Simulation summary

Crystal; Space group; Case; Functional; Remark; Result; observed
ordered Sb₂Se₁.₅S₁.₅; Pmc2₁, #26; H in an interstitial position, in the growth that favours it most; r2SCAN+rVV10 with HSE06 band edges; -; "E_form at the VBM (q = +1) 0.03 eV; E_form at the VBM (q = -1) 2.25 eV"; -
ordered In₀.₂₅Ga₀.₂₅Al₀.₅P; P4̄2m, #111; +0.8% uniaxial strain along [001]; hybrid DFT (HSE06); -; average volume per atom 21.7 Å3/atom; -
Cu₂Zn(SO₃)₂·2H₂O; P2₁/c, #14; -; DFT (r2SCAN); -; energy offset between the first and second valence bands 0.00 eV; -
hcp Ru; P63/mmc; -; WC; -; "DOS near EF (about ±0.2 eV) 0.811 states/eV per atom; average Fermi velocity 6.477 10⁵ m/s"; -
potassium copper neptunium sulfide (K₂Cu₂NpS₄); C2/m, #12; -; DFT (r2SCAN); -; "magnitude of the spin contribution to the neptunium magnetic moment in the presence of SOC 2.83 μB; net spin moment with SOC 2.87 μB per formula unit"; -
magnesium manganese sulfide (MgMn₄S₆); P1̄, #2; -; DFT (r2SCAN); -; "shortest Mn–S bond length 2.40 Å; shortest Mg–S bond length 2.49 Å"; -
gallium aluminum telluride (GaAlTe₃); Cc, #9; hole carriers; HSE06 + spin-orbit coupling; -; peak thermoelectric power factor per relaxation time at room temperature for a thermopower magnitude of 100 μV/K or more 4.0 ×10¹⁰ W/(m K² s); -
C14H8Cl2N2O4; P-1; -; r2SCAN+rVV10; -; average volume per atom 10.5 Å3/atom; -
Dy3FeO6; Cmc21; -; r2SCAN+U; 4f levels left out; "energy above the hull (EAH) 15 meV per atom; theoretical density 8.01 g/cc; total magnetization excluding 4f moments 5 μB per formula unit"; -
gallium chromium molybdenum oxide (Ga₂CrMoO₆); C2/c, #15; -; r2SCAN+U; -; "G-modulus 67.6 GPa; Young modulus 180 GPa; Poisson coefficient 0.33; theoretical density 5.65 g/cc; bulk modulus 180 GPa; universal elastic anisotropy index 0.15"; -
TaN-terminated ε-Fe2N-structured Ta₂N(1̄21̄1) covered by Mo(110); -; -; r2SCAN+rVV10; -; "separation work 4.60 J/m2; adhesion energy Wad (capped at twice the metal's surface energy) 4.60 J/m2; Young contact angle θY 69 deg; equilibrium interface separation deq 2.28 Å"; -
Zn2GeSiAs4; I-4; carriers: electrons; a model fitted to full electron-phonon transport (PBEsol, on bands fitted to HSE06's, with spin-orbit coupling); -; optimal orientation-averaged n-type S²σ from a model fitted to full e-ph matrix elements 38 μW/(cm K²); -
intermetallic PtAu₂Zn; I4̄m2, #119; -; MACE-MPA-0 (machine-learned potential); without LO-TO splitting; ω_max(Γ) 143 cm⁻¹; -
EuGeS₃; P1̄, #2; -; r2SCAN+rVV10; -; "3p-projected electron count per S site in the occupied bands 4.6; centre of gravity of the occupied S 3p states with respect to the top of the valence band -4.24 eV"; -
Ba₃(O₂)₄; C2/m, #12; -; DFT (r2SCAN); -; "area fraction of the dominant facet family in the Wulff shape 81 %; elongation of the equilibrium crystal shape 1.05"; -
intermetallic Au₈Zn₂Al; C2/m, #12; -3% biaxial strain in the (100) plane; DFT (r2SCAN); -; "DOS near EF (about ±0.4 eV) 0.259 states/eV per atom; mean biaxial stress (tension positive) -2.956 GPa"; -
Ag2TeSe2S; Cc; -; r2SCAN+rVV10; -; "shortest Te–S bond length 2.39 Å; shortest Ag–S bond length 2.48 Å; shortest Te–Se bond length 2.57 Å"; -
intermetallic MoCoNi; Imm2, #44; -; DFT (r2SCAN); -; average spin moment per Co atom including induced moments 0.91 μB; -
1T-VTe₂; P3̄m1, #164; -4.5% biaxial strain in the (0001) plane, other dimensions held; rVV10; -; magnetic moment 0.27 μB/atom; -
ordered CuScS₀.₅Te₁.₅; C2, #5; +0.5% biaxial strain in the (100) plane; hybrid DFT (HSE06); -; average volume per atom 23.7 Å3/atom; -
lanthanum manganese iridium germanide (La₂MnIr₃Ge₄); P4̄m2, #115; -; DFT (r2SCAN); -; "orbital-resolved DOS at EF for La 5d (eV⁻¹ per La atom) 0.64; orbital-resolved DOS at EF for La 4f (eV⁻¹ per La atom) 0.091; orbital-resolved DOS at EF for Mn 3d (eV⁻¹ per Mn atom) 0.54; orbital-resolved DOS at EF for Ir 5d (eV⁻¹ per Ir atom) 0.54; orbital-resolved DOS at EF for Ge 4s (eV⁻¹ per Ge atom) 0.028; orbital-resolved DOS at EF for Ge 4p (eV⁻¹ per Ge atom) 0.37"; -
C10H8Br2Fe; P21; -; r2SCAN+rVV10; -; average volume per atom 11.2 Å3/atom; volume 11.53 Å³/atom (100 K, diffraction)
D022 TaNi3; I4/mmm; at 300 K; DFT (r2SCAN); -; "cubic anharmonic force as a percentage of the harmonic force at classical thermal displacements 13; Γ_4ph as a percentage of Γ_total for heat-carrying phonons 6; Wigner coherence term as a percentage of total κL 1"; -
La6AsP4; Cmcm; -; r2SCAN+rVV10; -; "energy above the hull (EAH) 2 meV per atom; cohesive energy of the solid 5.54 eV per atom; theoretical density 5.39 g/cc"; -